Computed values

Measurements on Cu2Sc2Sr3O5Se2 (I4/mmm) find a band gap of 2.9 eV.
Task: estimate the HSE06 result for Cu2Sc2Sr3O5Se2 (space group I4/mmm).
Answer: calculated lowest direct bandgap 2.782 eV